Simulation summary

We ran DFT-r2SCAN on PdAcAs [P63/mmc, #194] and found that its states at Fermi level with spin-orbit coupling is 0.08 per eV per atom.

When Ni2HgK3F9 [P-3m1, #164] is calculated with r²SCAN+U, the nearest neighbours (Ni–F) is 1.98 Å, the nearest neighbours (Hg–F) is 2.26 Å and the nearest neighbours (K–F) is 2.87 Å.

We ran DFT-HSE06 on rock-salt CaTe [Fm-3m] and found that its computed band gap is 2.34 eV. As measured, CaTe (Fm-3m) has an optical gap of 4.1 eV.

When Au2ScInSi2 [P-6m2, #187] is calculated with PET-OMAD-S (machine-learned potential) (remark: without LO-TO splitting), the top optical phonon is 320 cm⁻¹.

When PdTi3N [I4/mcm, #140] is calculated with DFT-r2SCAN (remark: metallic, and in good metals electrons carry most of the heat), the bulk over shear modulus is 2.06, the longitudinal sound speed is 7.08 km/s, the transverse sound speed is 3.85 km/s, the mean sound speed is 4.29 km/s, the Debye temperature is 534 K and the minimum lattice thermal conductivity is 1.4 W/(m K).

We ran HSEsol on the CuMg4O5 (110) surface [I4/mmm, #139] (t_film = 8.4 Å) and found that its net moment is 0.10 μB per atom.

When beta-GaO2H is calculated with DFT-r2SCAN, the elastic constant (C11) is 362 GPa, the elastic constant (C12) is 85.1 GPa, the elastic constant (C13) is 116 GPa, the elastic constant (C22) is 263 GPa, the elastic constant (C23) is 56.9 GPa and the elastic constant (C33) is 272 GPa.

When Pt12NbY3 [P4/mmm, #123] is calculated with DFT-r2SCAN, the interband ε2 (0.5 eV) is 17, the interband ε2 (0.75 eV) is 17, the interband ε2 (1 eV) is 22, the interband ε2 (1.25 eV) is 30, the interband ε2 (1.5 eV) is 26 and the interband ε2 (2 eV) is 36.